When rock-salt BaS (space group Fm-3m) (-2.4% isotropic strain within the (110) plane) is calculated with PBEsol, the G_Hill is 27.55 GPa, the E_Hill is 70.40 GPa, the strain-induced change in total energy is 11.17 meV atom⁻¹, the average in-plane normal stress (+ tensile, − compressive) is -2.283 GPa and the VRH Poisson's ratio is 0.278. We ran LDA on BeTe (space group F-43m) and found that its G_Hill is 43.53 GPa, its E_Hill is 106.7 GPa, its C11 is 107.2 GPa, its C12 is 43.31 GPa, its C44 is 53.56 GPa and its VRH Poisson's ratio is 0.225. In experiments on BeTe (F-43m), the C11 is 89 GPa (film, Raman frequencies of folded acoustic phonons).